DFT results

r2SCAN meta-GGA run on monoclinic Y8PdAu2 (C2/m, No. 12) finished: volume = 27 Å³ per atom
DFT (PBEsol) run on cubic Pd3Ag (Pm-3m, No. 221), under biaxial strain of -2.25% in the (001) plane finished: volume = 15 Å³ per atom
r2SCAN meta-GGA run on tetragonal NaAlTe2 (I4/mcm, No. 140) finished: volume = 29 Å³ per atom
DFT (PBEsol) run on tetragonal LuScSi (I4/mmm, No. 139), under biaxial strain of -3% in the (001) plane finished: volume = 20 Å³ per atom
DFT (PBEsol) run on tetragonal CsCaAs (P4/nmm, No. 129) finished: volume = 36 Å³ per atom
r2SCAN meta-GGA run on rhombohedral ordered Mg0.75Hg0.25Te (R3m, No. 160) finished: volume = 34 Å³ per atom
PET-OMat-S+D3(BJ) (machine-learned potential) run on rhombohedral ordered CdS0.375Se0.625 (R3m, No. 160) finished: volume = 27 Å³ per atom
HSE06 hybrid DFT run on K2Mg2Si2O7 (P-31m) finished: volume = 11 Å³ per atom
r2SCAN meta-GGA run on orthorhombic Ti2Zn3Al3 (Pmmm, No. 47) finished: volume = 15 Å³ per atom
HSE06+D3 run on rhombohedral silicon monotelluride (R3m, No. 160) finished: volume = 23 Å³ per atom
TPSS run on D022 tantalum trialuminide finished: volume = 16 Å³ per atom [experimental value: volume 15.75 Å³/atom (293 K, diffraction)]
r2SCAN meta-GGA run on tetragonal RhPd2Cu (P4/mmm, No. 123) finished: volume = 14 Å³ per atom
r2SCAN meta-GGA run on monoclinic K2PaNpN4 (P2/m, No. 10) finished: volume = 18 Å³ per atom
r2SCAN+rVV10 run on triclinic FeIn2TeSe3 (P1, No. 1) finished: volume = 29 Å³ per atom
r2SCAN meta-GGA run on hexagonal Hf3IrAl3Si2 (P-62m, No. 189) finished: volume = 16 Å³ per atom
r2SCAN meta-GGA run on Hf6ON2 (P-31m) finished: volume = 15 Å³ per atom
HSE06 hybrid DFT run on monoclinic HfNbTi2N2 (Pm, No. 6) finished: volume = 13 Å³ per atom
DFT (PBEsol) run on trigonal PdPt2NiGe2 (P3m1, No. 156), uniaxially strained by +1.5% along [1-100] finished: volume = 15 Å³ per atom
DFT (PBEsol) run on tetragonal IrIn6 (P4/mmm, No. 123), P = 4 GPa finished: volume = 22 Å³ per atom
r2SCAN+rVV10 run on YTe3 (Cmcm) finished: volume = 30 Å³ per atom
r2SCAN+rVV10 run on monoclinic La4P2TeS (P2/m, No. 10) finished: volume = 29 Å³ per atom
HSE06 hybrid DFT run on monoclinic ordered HgS0.8Se0.2 (Cm, No. 8) finished: volume = 27 Å³ per atom
r2SCAN+U run on monoclinic CaCuP4O12 (C2/c, No. 15) finished: volume = 13 Å³ per atom
DFT (PBEsol) run on NaO (Cmce) finished: volume = 13 Å³ per atom [experimental value: NaO (P-62m): volume 12.40 Å³/atom (diffraction)]
r2SCAN meta-GGA run on tetragonal SrCaHgSn (P4/nmm, No. 129) finished: volume = 30 Å³ per atom
r2SCAN meta-GGA run on Ba5Ga2Al3Ge (P-6m2) finished: volume = 30 Å³ per atom
r2SCAN+D4+SOC run on fcc Rn finished: volume = 66 Å³ per atom
r2SCAN meta-GGA run on trigonal LiAc3Ti2O9 (P-3m1, No. 164) finished: volume = 12 Å³ per atom
r2SCAN+rVV10 run on orthorhombic Sm11Ni4In9 (Cmmm, No. 65) finished: volume = 24 Å³ per atom
r2SCAN meta-GGA run on SrNi2C2 (Cmmm) finished: volume = 15 Å³ per atom
HSE06 hybrid DFT run on tetragonal YLa2O4Cl (P4/mmm, No. 123) finished: volume = 18 Å³ per atom
rMS-RPBEl run on hexagonal BaZnSi (P63/mmc, No. 194) finished: volume = 27 Å³ per atom [experimental value: volume 26.90 Å³/atom (diffraction)]